According to HSEsol+SOC, nickel monosilicide [P4/nmm] (remark: without LO-TO splitting) has an ω_max(Γ) of 435 cm^-1. In experiments on NiSi (Pnma), the highest zone-centre phonon is 398 cm⁻¹ (film, Raman scattering at room temperature).
At the DFT (LDA) level, Zr₂Sn [I4/mcm] (remark: without LO-TO splitting) shows an ω_max(Γ) of 258 cm^-1.
At the DFT (r2SCAN) level, K2AgSbO4 [I-4] (+2% biaxial strain in the (001) plane, other dimensions held) (remark: without LO-TO splitting) shows an ω_max(Γ) of 689 cm^-1.
At the DFT (PBEsol) level, Ca₃Sc₂HfAs₆ [C2/m] (remark: without LO-TO splitting) shows an ω_max(Γ) of 243 cm^-1.
According to hybrid DFT (HSE06), Pt6AuBi [Fm-3m] (remark: without LO-TO splitting) has an ω_max(Γ) of 169 cm^-1.
According to DFT (PBEsol), Rb3AgI4 [Cmmm] (on the lattice of Rb3InI4) (remark: without LO-TO splitting) has an ω_max(Γ) of 148 cm^-1.
According to DFT (PBEsol), Sr₂PdGe₂ [C2/m] (remark: without LO-TO splitting) has an ω_max(Γ) of 240 cm^-1.
According to SevenNet-0 (machine-learned potential), SrReTeO₆ [P312] (remark: without LO-TO splitting) has an ω_max(Γ) of 674 cm^-1.
At the r²SCAN+U level, NiP2TeO8 [P21/m] (remark: has imaginary modes; without LO-TO splitting) shows an ω_max(Γ) of 1261 cm^-1.
According to MACE-MPA-0 (machine-learned potential), BeCu2SiTe4 [I-42m] (remark: without LO-TO splitting) has an ω_max(Γ) of 442 cm^-1.
According to DFT (r2SCAN), C12A7 electride [I-43d] (remark: without LO-TO splitting) has an ω_max(Γ) of 922 cm^-1.
At the DFT (PBEsol) level, GaAl₅P₆ [P3m1] (remark: without LO-TO splitting) shows an ω_max(Γ) of 476 cm^-1.
According to Stillinger-Weber (force field), Cd3ZnSe4 [Amm2] (+3.6% shear strain between [010] and [100]) (remark: without LO-TO splitting) has an ω_max(Γ) of 303 cm^-1.
According to DFT (PBEsol), Ca₂PdGa₃Al₄ [P-4m2] (remark: without LO-TO splitting) has an ω_max(Γ) of 347 cm^-1.
According to DFT (PBEsol), BeHgS₂ [Cm] (+1.5% biaxial strain in the (001) plane) (remark: without LO-TO splitting) has an ω_max(Γ) of 545 cm^-1.
At the rVV10 level, In₂PbCl₂Br₂ [C2/m] (remark: without LO-TO splitting) shows an ω_max(Γ) of 192 cm^-1.
At the DFT (PBEsol) level, MnNi₅ [Cmmm] (remark: without LO-TO splitting) shows an ω_max(Γ) of 292 cm^-1.
At the PET-OMat-S (machine-learned potential) level, Mg₂Cd₂ZnTe₅ [Imm2] (remark: without LO-TO splitting) shows an ω_max(Γ) of 276 cm^-1.
At the DFT (r2SCAN) level, Sr₂ScGaS₅ [Cmc2₁] (remark: without LO-TO splitting) shows an ω_max(Γ) of 406 cm^-1.
According to hybrid DFT (HSE06), PdSn₂ [Pnnm] (remark: without LO-TO splitting) has an ω_max(Γ) of 191 cm^-1.
According to MACE-MPA-0 (machine-learned potential), KVF₂Cl₂ [P4/mmm] (remark: without LO-TO splitting) has an ω_max(Γ) of 443 cm^-1.
According to hybrid DFT (HSE06), LaCdAsO [P4/nmm] (remark: without LO-TO splitting) has an ω_max(Γ) of 403 cm^-1.
According to rev-vdW-DF2, galena (lead sulfide) [Fm-3m] (+1.5% shear strain between [110] and [001]) (remark: without LO-TO splitting) has an ω_max(Γ) of 59 cm^-1. Measurements on unstrained PbS (Fm-3m) find a highest zone-centre phonon of 65 cm⁻¹ (at 300 K).
According to DFT (r2SCAN), In4As3Bi [Amm2] (remark: without LO-TO splitting) has an ω_max(Γ) of 209 cm^-1.